crystal	space group	functional	remark	energy of formation [eV/atom]	experimental value
CaF6RbY	F-43m	DFT-r2SCAN	-	-4.01	-
KHg4In6	P4/mmm	DFT-PBE	-	-0.05	-
Cl3IrTe6	R-3c	r2SCAN+D4	-	-0.45	-
RbAsH2	Amm2	DFT-r2SCAN	-	-0.29	-
AcNbO4	Cmc21	DFT-r2SCAN	-	-3.41	-
BaBr6Pt	F-43m	r2SCAN+rVV10	-	-1.15	-
CaNNbO2	I4cm	DFT-r2SCAN	-	-2.52	-
MgO6V2	C2/m	MS2	doubtful: it includes the strain energy of another functional's geometry	-2.52	formation enthalpy -526.19 kcal/mol, or -2.5353 eV/atom (298 K)
Cl6FeZr	P-31c	r2SCAN+rVV10	-	-1.79	-
Mg(OH)2	P41212	DFT-r2SCAN	-	-1.83	Mg(OH)2 (P-3m1): formation enthalpy -924.3 kJ/mol (at 298 K)
CuRbS	Pnma	r2SCAN+rVV10	-	-0.83	-
Ag2LiPd2	R-3m	DFT-r2SCAN	-	-0.18	-
CuSe2Tl	I-42d	DFT-r2SCAN	-	-0.30	formation enthalpy -97.2 kJ/mol (298 K, EMF)
PaPt4Y	Cmcm	DFT-r2SCAN	-	-1.20	-
PbGeTeO6	P312	r2SCAN+rVV10	-	-1.50	-
B6CLi	Amm2	DFT-PBE	-	-0.25	-
Ba3Cl2In2S5	Amm2	r2SCAN+rVV10	-	-1.92	-
AlMoNiW	F-43m	DFT-PBE	doubtful: it includes the strain energy of another functional's geometry	0.07	-
magnesite (CMgO3)	R-3c	DFT-r2SCAN	-	-2.25	formation enthalpy -1095.8 kJ/mol (298 K)
F6FeRb2	C2/m	r2SCAN+U	-	-2.66	-
BeSTeZn	R3m	PET-OMat-S (machine-learned potential)	-	-0.47	-
PbPtO3	R-3	DFT-r2SCAN	-	-0.89	-
B2BaRh2	I4/mmm	DFT-PBE	-	-0.49	-
CuPtTiW	P4mm	DFT-PBE	doubtful: it includes the strain energy of another functional's geometry	-0.15	-
PdS4Se2Zr2	R-3m	r2SCAN+rVV10	-	-1.29	-
spinel Cr2HgSe4	-	DFT-r2SCAN	-	-0.70	-
Zn3Se3·8H2O	P21	r2SCAN+rVV10	-	-1.00	-
ScZr3	Pm-3m	PET-OMAD-S (machine-learned potential)	-	0.00	-
rutile CrO2	P42/mnm	r2SCAN+rVV10	-	-2.25	formation enthalpy -2.07 eV/atom (298 K, thermochemical tables)
MgSc2Se4	Cmmm	HSE06+D3	-	-1.74	-
NiPdH2	I41/amd	DFT-r2SCAN	-	0.01	-
CuNaTe2	P4/nmm	r2SCAN+rVV10	-	-0.44	-